* MnIrAl₂ intermetallic in P4/mmm, no. 123: DFT-r2SCAN mean atomic volume 13.6 A^3/atom
* C₅H₄NBr₃ in C2/m, no. 12: r2SCAN+rVV10 theoretical density 2.60 g/cm^3
* Ti₅N₃H₂ in R3̄m, no. 166: DFT-r2SCAN ⟨q_Bader⟩(Ti) 1.48 e, ⟨q_Bader⟩(N) -1.89 e, ⟨q_Bader⟩(H) -0.88 e
* La(SeO3)F in P21/c: DFT-HSE06 calculated band gap 5.86 eV
* Cs₂OsCl₄F₂ in I4/mmm, no. 139: r2SCAN+rVV10 density of states effective mass for electrons 22 m0, conduction band effective density of states Nc at 300 K 2.6e+21 cm⁻³, spacing of the two lowest conduction bands in the spin channel of the CBM 0.00 eV, hole eff. mass 2.5 m0, hole density-of-states effective mass 3.5 m0, effective DOS Nv (T = 300 K) 1.6e+20 cm⁻³
* Sc3MgZn4 in I4/mmm: DFT-r2SCAN zz component of the Mg electric-field-gradient tensor in its principal axis system 0.23 ×10²¹ V/m², EFG asymmetry (Mg) 0.00, Mg quadrupolar coupling constant CQ (absolute value) 1.12 MHz, highest Mg NQR frequency 0.336 MHz, zz component of the Zn electric-field-gradient tensor in its principal axis system 1.61 ×10²¹ V/m², EFG asymmetry (Zn) 0.23
* Sc₃Mg₂Al intermetallic in P4/mmm, no. 123: DFT-r2SCAN real part of the dielectric function at 633 nm -3.8, imaginary permittivity ε″ at 633 nm 19
* strontium aluminum arsenide (Sr₅Al₂As₆) in Pbam, no. 55, at T = 600 K: r2SCAN+rVV10 a-axis κph within one 100 nm crystallite 1.1 W/m-K, lattice thermal conductivity along the b axis within a single 100 nm grain 0.88 W/m-K, single-grain lattice thermal conductivity κl (c axis, 100 nm grain) 1.5 W/m-K
* W₂SiO₆ in C2/m, no. 12: r2SCAN+rVV10 mean atomic volume 12.7 A^3/atom
* scandium rhodium boride (Sc₂Rh₅B₄) in Fmmm, no. 69: DFT-r2SCAN DOS at EF 0.33 per eV per atom
* 3R-zirconium dichloride in R3m, no. 160: vdW-DF3-opt2 mean atomic volume 21.1 A^3/atom; vs experiment: volume = 21.33 Å³/atom (diffraction)
* MgMnO3 in Pnma, at 600 K: r2SCAN+U lattice thermal conductivity κL in the a direction 3.8 W/m-K, lattice thermal conductivity κl in the b direction 4.3 W/m-K, κL along c 3.6 W/m-K
* a-Si₀.₇Hf₀.₃O₂–Ga₂AsP interface: DFT-r2SCAN (remark: a learned potential made the glass; this method failed its lab check) density of the dielectric 3.711 g/cm^3, insulator ε∞ 2.463
* K3Cr2VTe6 in C2/m: r2SCAN+rVV10 magnetic moment on the chromium atom 3.24 μ_B, magnetic moment on the vanadium atom 2.16 μ_B
* lithium titanium oxide (Li₂Ti₃O₆) in Fddd, no. 70, wavelength: 633, thickness: 10: PBEsol, from the optical spectrum Drude plasma frequency 3.31 eV
* Mn₂(CO₃)₃ (manganese(III) carbonate) in P1̄, no. 2: r2SCAN+U energy above hull (E_hull) 62 meV per atom, theoretical density 2.47 g/cm^3
* magnesium indium fluoride (MgInF₃) in Pm3̄m, no. 221, Hᵢ: r2SCAN+rVV10, against HSE06's band edges position of the defect's donor level below E_CBM 1.39 eV, acceptor energy level EA measured from the top of the valence band 2.28 eV, depth of the defect's deepest level from the nearer band edge 1.39 eV, defect formation energy of interstitial hydrogen in the +1 charge state for EF at the top of the valence band 0.07 eV
* Cu2CdSiSe2S2 in Fmm2, at 600 K: DFT-r2SCAN lattice thermal conductivity κL in the a direction 1.5 W/m-K, lattice thermal conductivity κl in the b direction 1.7 W/m-K, κL along c 1.3 W/m-K
* LaTa₇O₁₉ (lanthanum heptatantalate) in P6̄c2, no. 188: DFT-r2SCAN effective hole mass parallel to the ab plane 14 m0, mh* along c 6.8 m0
* PrPd2Si in Pnma: DFT-r2SCAN (remark: 4f moments left out) net spin moment 0.00 Bohr magnetons per atom
* calcium zirconium phosphide (CaZrP₂) in R3m, no. 160, (112̄0) surface, 5.7 Å thick film: SOGGA CBM depth below vacuum 3.85 eV
* MnRh2Al in Fm-3m: HISS net spin moment 1.22 Bohr magnetons per atom
* Ge₂S₃F₂ in P2₁/c, no. 14: r2SCAN+rVV10 theoretical density 3.14 g/cm^3, E_compound − E_competing phases 5 meV per atom, crystal binding energy relative to isolated atoms 3.90 eV/atom
* Co₂PdPt intermetallic in P6̄m2, no. 187: DFT-r2SCAN theoretical density 13.16 g/cm^3, E_compound − E_competing phases 130 meV per atom, crystal binding energy relative to isolated atoms 4.78 eV/atom, electronic DOS g(EF) 0.91 per eV per atom